Crystal  Symmetry  Case  Method  V/N [Å3/atom]  experimental value
face-centered cubic Li  -  +1.2% isotropic strain within the (110) plane  SevenNet-l3i5 (machine-learned potential)  20.4  unstrained Li (Fm-3m): volume 21.35 Å³/atom (diffraction)
S4N2  P42nm  -  r2SCAN+D4  19.8  -